{"formula": "AlN (wurtzite, P63mc, 4 atoms per cell, 298 K, ultrafine powder, X-ray diffraction)", "source": "experimental", "unit cell volume [Å³]": 41.71}
{"formula": "NbFeSb (F-43m, 12 atoms per cell, 300 K, powder XRD)", "source": "experimental", "unit cell volume [Å³]": 211.3}
{"formula": "CrSi2 (hexagonal C40, P6222, 9 atoms per cell, X-ray diffraction)", "source": "experimental", "unit cell volume [Å³]": 108.3}
{"formula": "Pr5Si4 (Zr5Si4 type, P41212, 36 atoms per cell)", "source": "experimental", "unit cell volume [Å³]": 930.5}
{"formula": "Co (Fm-3m, 4 atoms per cell, diffraction)", "source": "experimental", "unit cell volume [Å³]": 44.66}
{"formula": "LiCo2Ge (Fm-3m, 16 atoms per cell, diffraction)", "source": "experimental", "unit cell volume [Å³]": 182.6}
{"formula": "HoAu (Cmcm, Z = 4)", "source": "experimental", "unit cell volume [Å³]": 183.5}
{"formula": "Pt2MnAl (L21, Fm-3m, 16 atoms per cell, 298 K, some L10 also present)", "source": "experimental", "unit cell volume [Å³]": 243}
{"formula": "Tl3BO3 (P63/m, Z = 2, diffraction)", "source": "experimental", "unit cell volume [Å³]": 281.2}
{"formula": "Cs2PtCl6 (Fm-3m, 36 atoms per cell, 299 K, X-ray powder diffraction)", "source": "experimental", "unit cell volume [Å³]": 1066}
{"formula": "MgCr2O4 (Fd-3m, 56 atoms per cell, 293 K, diffraction)", "source": "experimental", "unit cell volume [Å³]": 577.8}
{"formula": "CuV2S4 (spinel, Fd-3m, 56 atoms per cell)", "source": "experimental", "unit cell volume [Å³]": 948.1}
{"formula": "TbAsRuO (P4/nmm, Z = 2, 295 K, diffraction)", "source": "experimental", "unit cell volume [Å³]": 130.8}
{"formula": "CeH10C2Cl3O3 (P-1, Z = 2, 150 K, diffraction)", "source": "experimental", "unit cell volume [Å³]": 458.1}
{"formula": "ErAl5Pt3 (Pnma, 36 atoms per cell, 293 K, diffraction)", "source": "experimental", "unit cell volume [Å³]": 602.7}
{"formula": "C10H7ClN4 (P-1, 44 atoms per cell, 293 K, diffraction)", "source": "experimental", "unit cell volume [Å³]": 468.6}